{"formula": "Fe2TiO5", "sg": "C2/c", "xc": "r2SCAN+U", "√⟨u_a²⟩ of O at 298 K [Å]": 0.076, "r.m.s. amplitude of vibration of oxygen parallel to the b axis at 298 K [Å]": 0.071, "root mean square atomic displacement (O, ∥ c, 298 K) [Å]": 0.075}
{"formula": "YZn12 on top of ZnO(10-10)", "xc": "r2SCAN meta-GGA", "interface energy E_int [J m-2]": 0.00}
{"formula": "Na2CuScF7", "sg": "Pnma", "xc": "r2SCAN meta-GGA", "hole effective mass along b [m_e]": 9.7}
{"formula": "rock-salt PaAs", "xc": "HSE06, intrinsic part, bands filled at 300 K", "HSE06 SHC [ħ/e S/cm]": -619, "HSE06 intrinsic SHC for a spin current polarized along its flow direction [ħ/e S/cm]": 0}
{"formula": "SO2", "sg": "Aea2", "case": "-0.8% uniaxial strain along [100]", "xc": "HSE06+D3", "absorption edge at α = 10 μm⁻¹ [eV]": 5.349, "reflectivity R(λ = 589 nm) [%]": 4.823, "589 nm refractive index": 1.563, "optical extinction coefficient at a wavelength of 589 nm": 0.000, "193 nm refractive index": 2.212, "optical extinction coefficient at a wavelength of 193 nm": 0.276, "experiment": "SO2 (Aea2): refractive index 1.48 (film, at 670 nm, 85 K, two-angle laser interferometry)"}
{"formula": "Ti5Mo", "sg": "P-1", "xc": "r2SCAN meta-GGA", "interband contribution to ε2 at 0.5 eV": 85, "interband contribution to ε2 at 0.75 eV": 60, "interband contribution to ε2 at 1 eV": 48, "interband contribution to ε2 at 1.25 eV": 38, "interband contribution to ε2 at 1.5 eV": 33, "interband contribution to ε2 at 2 eV": 23}
{"formula": "TiTa2C3", "sg": "Immm", "xc": "r2SCAN meta-GGA", "theoretical bandgap energy [eV]": 0.00}
{"formula": "AgCuGeSe3", "sg": "Cc", "xc": "HSE06 hybrid DFT", "theoretical bandgap energy [eV]": 0.45}